First-principles data

When orthorhombic DyNiGe [No. 62] is calculated with r²SCAN+DMFT at 600 K with a fixed double counting (remark: 4f levels left out), the minimum of the magnetic-ion character at the VBM and at the CBM (DMFT, 0 if gapless or if the gap is set by a wide band) is 0.00 % and the electronic heat capacity coefficient by DMFT is 5.07 mJ/(mol K²).

We ran r²SCAN+DMFT at 600 K with a fixed double counting on TiFeZn [P3m1] (double counting: fixed, bands: r2scan, kelvin: 600) and found that its minimum of the magnetic-ion character at the VBM and at the CBM (DMFT, 0 if gapless or if the gap is set by a wide band) is 0.00 % and its electronic heat capacity coefficient by DMFT is 17.1 mJ/(mol K²).

We ran PBEsol+DMFT at 600 K with a fixed double counting on orthorhombic Sr6Ni [No. 62] and found that its minimum of the magnetic-ion character at the VBM and at the CBM (DMFT, 0 if gapless or if the gap is set by a wide band) is 0.00 % and its electronic heat capacity coefficient by DMFT is 8.75 mJ/(mol K²).

When triclinic Ni2Pt3 [No. 2] is calculated with PBEsol+DMFT at 600 K with a fixed double counting, the minimum of the magnetic-ion character at the VBM and at the CBM (DMFT, 0 if gapless or if the gap is set by a wide band) is 0.00 % and the electronic heat capacity coefficient by DMFT is 37.5 mJ/(mol K²).

We ran r²SCAN+DMFT at 600 K with a fixed double counting on tetragonal Sm5Co7BH9 [No. 129] (double counting: fixed, bands: r2scan, kelvin: 600) (remark: 4f levels left out) and found that its minimum of the magnetic-ion character at the VBM and at the CBM (DMFT, 0 if gapless or if the gap is set by a wide band) is 0.00 % and its electronic heat capacity coefficient by DMFT is 130 mJ/(mol K²).

We ran PBEsol+DMFT at 600 K with a fixed double counting on monoclinic Y3ZrCr6Mn2Al6C6 [No. 8] (double counting: fixed, bands: pbesol, kelvin: 600) and found that its minimum of the magnetic-ion character at the VBM and at the CBM (DMFT, 0 if gapless or if the gap is set by a wide band) is 0.00 % and its electronic heat capacity coefficient by DMFT is 94 mJ/(mol K²).

When Ti4In2C [Pnnm] (double counting: fixed, bands: r2scan, kelvin: 600) is calculated with r²SCAN+DMFT at 600 K with a fixed double counting, the minimum of the magnetic-ion character at the VBM and at the CBM (DMFT, 0 if gapless or if the gap is set by a wide band) is 0.00 % and the electronic heat capacity coefficient by DMFT is 20.44 mJ/(mol K²).

We ran r²SCAN+DMFT at 600 K with a fixed double counting on NbVB3 [Cmcm] and found that its minimum of the magnetic-ion character at the VBM and at the CBM (DMFT, 0 if gapless or if the gap is set by a wide band) is 0.00 % and its electronic heat capacity coefficient by DMFT is 4.75 mJ/(mol K²).

We ran r²SCAN+DMFT at 600 K with a fixed double counting on tetragonal NaFe4Sb12 [No. 123] and found that its minimum of the magnetic-ion character at the VBM and at the CBM (DMFT, 0 if gapless or if the gap is set by a wide band) is 0.00 % and its electronic heat capacity coefficient by DMFT is 83 mJ/(mol K²). As measured, NaFe4Sb12 (Im-3) has a Sommerfeld coefficient of 145 mJ/(mol K²) (below 14 K, from the heat capacity, on a polycrystal).

When tetragonal V2Ni2In [No. 127] (double counting: fixed, bands: pbesol, kelvin: 600) is calculated with PBEsol+DMFT at 600 K with a fixed double counting, the minimum of the magnetic-ion character at the VBM and at the CBM (DMFT, 0 if gapless or if the gap is set by a wide band) is 0.00 % and the electronic heat capacity coefficient by DMFT is 21.0 mJ/(mol K²).

We ran r²SCAN+DMFT at 600 K with a fixed double counting on monoclinic Y6Co3Ni [No. 8] (double counting: fixed, bands: r2scan, kelvin: 600) and found that its minimum of the magnetic-ion character at the VBM and at the CBM (DMFT, 0 if gapless or if the gap is set by a wide band) is 0.00 % and its electronic heat capacity coefficient by DMFT is 25 mJ/(mol K²).

When TiGe [Pnma] is calculated with r²SCAN+DMFT at 600 K with a fixed double counting, the minimum of the magnetic-ion character at the VBM and at the CBM (DMFT, 0 if gapless or if the gap is set by a wide band) is 0.00 % and the electronic heat capacity coefficient by DMFT is 1.126 mJ/(mol K²).

When orthorhombic Zr2Cr3Ni [No. 63] (double counting: fixed, bands: r2scan, kelvin: 600) is calculated with r²SCAN+DMFT at 600 K with a fixed double counting, the minimum of the magnetic-ion character at the VBM and at the CBM (DMFT, 0 if gapless or if the gap is set by a wide band) is 0.00 % and the electronic heat capacity coefficient by DMFT is 21.6 mJ/(mol K²).

When hexagonal HfTi7 [No. 187] (double counting: fixed, bands: pbesol, kelvin: 600) is calculated with PBEsol+DMFT at 600 K with a fixed double counting, the minimum of the magnetic-ion character at the VBM and at the CBM (DMFT, 0 if gapless or if the gap is set by a wide band) is 0.00 % and the electronic heat capacity coefficient by DMFT is 21.6 mJ/(mol K²).

When trigonal Ti3Tc2Sn [No. 164] (double counting: fixed, bands: pbesol, kelvin: 600) is calculated with PBEsol+DMFT at 600 K with a fixed double counting, the minimum of the magnetic-ion character at the VBM and at the CBM (DMFT, 0 if gapless or if the gap is set by a wide band) is 0.00 % and the electronic heat capacity coefficient by DMFT is 3.66 mJ/(mol K²).

We ran r²SCAN+DMFT at 600 K with a fixed double counting on tetragonal TiTa2B2 [No. 127] and found that its minimum of the magnetic-ion character at the VBM and at the CBM (DMFT, 0 if gapless or if the gap is set by a wide band) is 0.00 % and its electronic heat capacity coefficient by DMFT is 7.65 mJ/(mol K²).